DFT results

Q: What does r²SCAN give for CSi2 in I-4m2?
A: The average volume per atom is 13.0 Å³ per atom.

Q: What does r2SCAN+rVV10 give for SnICl in Pca21?
A: The average volume per atom is 32.5 Å³ per atom.

Task: estimate the r²SCAN result for NaBa2LaTi4O12 in I4/mmm.
Answer: average volume per atom 12.2 Å³ per atom

Q: What does PET-OMat-S+D3(BJ) (machine-learned potential) give for CaBi2ZrO6 in R3 (external pressure of 6 GPa)?
A: The average volume per atom is 14.1 Å³ per atom.

Q: What does r²SCAN give for Ba2HfS2Se2 in I4/mmm (ε_biax = +1.2% in the (001) plane)?
A: The average volume per atom is 29.4 Å³ per atom.

Task: estimate the r²SCAN result for ScAuCu in Cmcm.
Answer: average volume per atom 17.2 Å³ per atom

Q: What does r2SCAN+rVV10 give for LaTiNO2 in I212121?
A: The average volume per atom is 12.2 Å³ per atom.

Q: What does r2SCAN+rVV10 give for C17H19NO2 in P-1?
A: The average volume per atom is 8.9 Å³ per atom.

Q: What does optB88-vdW give for Hf4ZrS9Te in P3m1 (-1.5% uniaxial strain parallel to [11-20])?
A: The average volume per atom is 22.6 Å³ per atom.

Q: What does PET-MAD-S 1.6 (machine-learned potential) give for V2Sn in I4/mmm?
A: The average volume per atom is 15.8 Å³ per atom.

Task: estimate the r²SCAN result for In4P2BiSb in P3m1.
Answer: average volume per atom 31.0 Å³ per atom

Q: What does r²SCAN give for Mg3Al2 in Cmmm?
A: The average volume per atom is 20.1 Å³ per atom.

Q: What does r²SCAN give for NaZr2(AsO4)3 (sodium zirconium arsenate) in R-3c?
A: The average volume per atom is 15.7 Å³ per atom.
When it is measured, the volume is 15.52 Å³/atom (diffraction).

Task: estimate the PBEsol result for Mn2GeSe4 in I-42m (-0.8% uniaxial strain parallel to [001]).
Answer: average volume per atom 24.0 Å³ per atom
In the lab, unstrained Mn2GeSe4 (Pnma) shows a volume of 23.35 Å³/atom (diffraction).

Q: What does r2SCAN+D3(BJ) give for PdAgBr6 in C2/m (ε_biax = +0.5% in the (001) plane)?
A: The average volume per atom is 28.7 Å³ per atom.

Q: What does r²SCAN give for LiBiZnF6 in P-31c?
A: The average volume per atom is 12.8 Å³ per atom.

Task: estimate the r2SCAN+SOC result for Mg4RhPd2Au in R-3m (+2% uniaxial strain along [0001]).
Answer: average volume per atom 15.9 Å³ per atom

Q: What does r²SCAN give for LiEr2(SO4)2F3 in Pbcn?
A: The average volume per atom is 11.7 Å³ per atom.

Q: What does r²SCAN give for PtSi4 in Ccce?
A: The average volume per atom is 15.3 Å³ per atom.

Q: What does r²SCAN give for Ni3AuO in Pm-3m?
A: The average volume per atom is 11.5 Å³ per atom.

Q: What does r²SCAN give for La2CrGa6 in Fm-3m?
A: The average volume per atom is 20.7 Å³ per atom.

Task: estimate the vdW-DF3-opt2 result for L21 Pd2HfGa.
Answer: average volume per atom 16.2 Å³ per atom

Task: estimate the r²SCAN result for Sn7C in Pmm2.
Answer: average volume per atom 29.6 Å³ per atom

Task: estimate the r²SCAN result for Nb2Ru in P-3m1.
Answer: average volume per atom 16.4 Å³ per atom

Task: estimate the PBEsol result for Ta5NbMo6 in Immm (ε_biax = -1.5% in the (100) plane).
Answer: average volume per atom 16.1 Å³ per atom

Q: What does r²SCAN give for Ba2SrMoO6 in C2/m?
A: The average volume per atom is 15.8 Å³ per atom.

Task: estimate the r²SCAN result for Ti2VAu in Ama2.
Answer: average volume per atom 15.9 Å³ per atom

Q: What does PBEsol give for RuPt2Ni2Co5 in P4mm?
A: The average volume per atom is 11.9 Å³ per atom.

Q: What does EAM (force field) give for MoW3 in Immm?
A: The average volume per atom is 15.9 Å³ per atom.

Q: What does r²SCAN give for La6TiNbBi10 in P-31m (ε_biax = -0.5% in the (0001) plane)?
A: The average volume per atom is 29.9 Å³ per atom.

Q: What does r²SCAN give for Sc2CH2 in P-3m1 (ε_biax = +0.5% in the (0001) plane)?
A: The average volume per atom is 10.9 Å³ per atom.

Task: estimate the HSE06 result for CeHfO4 in P-4m2.
Answer: average volume per atom 12.0 Å³ per atom